{"formula": "Hf2SbSe2", "sg": "R-3m", "xc": "r²SCAN+rVV10", "quadrupole coupling size (Sb) [MHz]": 50.9, "highest NQR line (Sb) [MHz]": 15.3, "field gradient Vzz (Se) [×10²¹ V/m²]": 0.00}
{"formula": "ZrVO4", "sg": "I41/a", "xc": "r²SCAN+U", "formation energy [eV/atom]": -3.1}
{"formula": "Li4P2O8·4H2O", "sg": "P21/c", "xc": "r2SCAN meta-GGA", "hole mass (along b) [m_e]": 10}
{"formula": "Ba2AlSiP", "sg": "P21/m", "xc": "r²SCAN+rVV10 shifted to the HSE06 gap", "refractive index at 589 nm (along c)": 3.13, "refractive index at 589 nm (perpendicular to the bc plane)": 3.40, "refractive index at 589 nm (along b)": 3.94}
{"formula": "BaMn(PO4)2", "sg": "C2/m", "case": "temp. 300 K", "xc": "r²SCAN+U", "cubic forces at classical thermal displacements percent of harmonic": 13, "four phonon percent of heat carrying phonons scattering": 15, "tunnelling percent of conductivity": 8}
{"formula": "Mg2Si2As3P", "sg": "C2", "case": "(101) surface", "xc": "r2SCAN meta-GGA", "surface energy [J/m2]": 0.8}
{"formula": "Ti2NiAu", "sg": "P4mm", "case": "Pd_Ni, site fraction 1/8", "xc": "r2SCAN meta-GGA", "substitution energy [eV]": -0.5}
{"formula": "NiAs-type MgSe", "sg": "P63/mmc", "lab value": "MgSe (Fm-3m): bulk modulus 62.8 GPa (powder, energy-dispersive X-ray diffraction under pressure); MgSe (phase not stated): density 4.21 g/cm³", "xc": "r2SCAN meta-GGA", "shear modulus [GPa]": 37.4, "Young's modulus [GPa]": 94.5, "Poisson ratio": 0.26, "density [g/cm³]": 4.17, "hydrostatic bulk modulus [GPa]": 66.1, "universal anisotropy index": 0.33}
{"formula": "trigonal SiO2(01-11) covered by ScAl3(110)", "xc": "r²SCAN+rVV10 with HSE06 band edges", "remark": "this method failed a lab check: a barrier's change between two metals on one substrate", "electron barrier [eV]": 2.65, "hole barrier [eV]": 5.22}
{"formula": "P-31c Ti6O(0001) on P-3m1 Ba5Ta4O15(0001)", "xc": "r²SCAN+rVV10", "remark": "this method failed a lab check: work of separation", "work of separation [J/m²]": 1.86}
{"formula": "KYCdCl6", "sg": "P-31c", "xc": "HSE06 hybrid DFT", "computed band gap [eV]": 5.8}
{"formula": "Ba3Sc4O9", "sg": "R-3m", "case": "Sc_Ba, crystallographic site 6c, frac. coords. [0, 0, 0.42]", "xc": "r²SCAN with HSE06 band edges", "unpaired electrons (charge +1)": 0.00, "unpaired electrons (charge 0)": 1, "unpaired electrons (charge -1)": 0.00}